Formula  Symmetry  Case  measured  Functional  Remark  Result
tetragonal ordered AlP0.25As0.5Sb0.25  P-42m  -  -  r²SCAN  -  harmonic mean of the directional hole effective masses 0.265 mₑ
CsCa2NH2  P-3m1  (0001) surface  -  r2SCAN+rVV10  may be polar  E_surf 1.21 J/m^2
(0001) trigonal KInB2N2 surface  P31m  -  -  r²SCAN  -  E_surf 0.04 J/m^2
orthorhombic Ga2AlP2As  Pmm2  -  -  GGA-PBEsol  -  atomic volume 21.0 Å³ per atom
B3 BeS  -  -  formation enthalpy = -1.21 eV/atom (298 K, thermochemical tables)  vdW-DF-cx  -  ΔE_f -1.16 eV/atom
rhombohedral Ca3GeN3  R-3  free holes  -  r2SCAN + spin-orbit coupling  The undoped crystal's own electrons and holes change the coefficient by 10 μV/K or more up to 10¹⁸ per cm³ at 600 K and up to 10¹⁹ at 900 K, and the second set's often at heavier doping and lower temperature too. Those values, of which some even have their sign reversed, hang on the gap, and on giving electrons and holes the same relaxation time. r2SCAN usually makes a gap too narrow. HSE06 gives these bands a gap of 1.26 eV  peak τ-scaled power factor σS²/τ at 300 K 14 ×10¹⁰ W/(m K² s); peak τ-scaled power factor σS²/τ at 600 K 27 ×10¹⁰ W/(m K² s); peak τ-scaled power factor σS²/τ at 900 K 32 ×10¹⁰ W/(m K² s)
monoclinic Na2Cr2HfS6  C2/m  -  -  r2SCAN shifted to the HSE06 gap  -  theoretical absorption onset relative to the band gap 0.12 eV; lowest photon energy with direct absorption coefficient α_dir ≥ 10 μm⁻¹ 2.84 eV; coefficient of direct absorption for 589 nm light 0.00 per μm; ideal solar cell efficiency for a 0.5 μm thick absorber with direct absorption only 8.4 %
amorphous GeTeSe (atomic ratio Ge:Te:Se = 36:27:37)  -  -  -  r2SCAN+rVV10  a learned potential made the glass  material density 4.760 g/cm^3; Young's modulus 19.706 GPa; mean coordination number (MCN) 2.743; mean bond length 2.501 angstrom; energy of formation ΔE_f -0.088 eV/atom